{"compound": "La2NbSiN5", "space_group": "Cc", "method": "r2SCAN", "formation energy [eV per atom]": -1.54}
{"compound": "AlGaSb2", "space_group": "P-4m2, #115", "method": "PBEsol", "electron effective mass [electron masses]": 0.11}
{"compound": "halite (NaCl)", "system": "+1.5% isotropic strain within the (001) plane", "method": "r2SCAN", "volume [Å³ per atom]": 22.5, "measured": "unstrained NaCl (Fm-3m): volume 22.43 Å³/atom (298 K, diffraction)"}
{"compound": "CdSnSe2", "space_group": "P-4m2", "system": "on the lattice of CdZnSe2", "method": "r2SCAN", "remark": "doubtful", "density of states within about 0.2 eV of the Fermi level [states/eV per atom]": 0.142}